Simulation summary

magnesium orthosilicate (Mg2SiO4) in I-42d (at 3 GPa) was studied in r2SCAN+D3(BJ)-ATM, where its volume equals 10.5 Å^3/atom. Experimentally, Mg2SiO4 (Pnma) at ambient pressure has a volume of 10.34 Å³/atom (diffraction).
CaCuZn2Se4 in I-42m (+2.4% uniaxial strain along [110]) was studied in PBEsol, where its volume equals 24.4 Å^3/atom.